First-principles data

Mn3Ge2 in C2/m; DFT (r2SCAN); density: 6.31 g/cm³; energy above competing phases: 209 meV/atom; cohesive energy: 3.47 eV/atom; states at Fermi level: 0.50 per eV per atom
Sr6Sb3P in R-3c; r2SCAN+rVV10; volume: 35.8 Å³/atom
O3-type NaFeO2; r2SCAN+U; volume: 10.6 Å³/atom [expt.: NaFeO2 (Pna21): volume 13.60 Å³/atom (diffraction)]
Li-Sc-Pt-Cd compound LiScPtCd in F-43m; DFT (r2SCAN); ratio of the density of states at the Fermi level to its mean on the fuller side: 2.29; mean density of states on the fuller side: 0.40 per eV per atom
CsLiMoO4 in F-43m; DFT (r2SCAN); formation energy: -2.25 eV/atom
hafnium titanium chloride HfTiCl4 in Pmmn; r2SCAN+rVV10; magnetic moment: 0.00 μB/atom
GeAsSe in C2/m, gap: HSE06, wavelength: 589, thickness: 500; r2SCAN+rVV10; calculated Kane energy of the transition across the least direct gap: 0.62 eV
cesium sodium gallium iodide Cs2NaGaI6 in Fm-3m; r2SCAN+rVV10; calculated least direct gap: 0.58 eV
CdGeN2 in R-3m; GLLB-SC; electron effective mass: 0.12 m_e
Rb2SnBr3I3 in Fmm2; DFT (PBEsol); calculated band gap: 0.25 eV
HfSiSe in P4/nmm; DFT (PBEsol); shear modulus (Hill average): 84.95 GPa; Young's modulus (Hill average): 207.3 GPa; elastic constant C11: 243.2 GPa; elastic constant C12: 78.32 GPa; elastic constant C13: 86.68 GPa; elastic constant C33: 148.4 GPa
cadmium zinc sulfide Cd3ZnS4 in P-43m; a fit to the RPA's screening (on r2SCAN's bands); inverse range of the screening: 1.24 Å⁻¹
potassium sodium chromium oxide K3NaCr2O8 in P-3m1, uniaxial [0001] strain of -2%; DFT (PBE); volume: 16.5 Å³/atom [expt.: unstrained K3NaCr2O8 (P-3m1): volume 15.97 Å³/atom (diffraction)]
BiCuOI2 in P4/nmm; hybrid DFT (HSE06); calculated band gap: 1.00 eV
calcium hafnium fluoride CaHfF6 in Fm-3m; DFT (r2SCAN); calculated least direct gap: 8.25 eV
osmium aluminum silicide Os2Al2Si in I4/mmm; DFT (r2SCAN); density: 11.58 g/cm³; cohesive energy: 6.08 eV/atom; states at Fermi level: 0.04 per eV per atom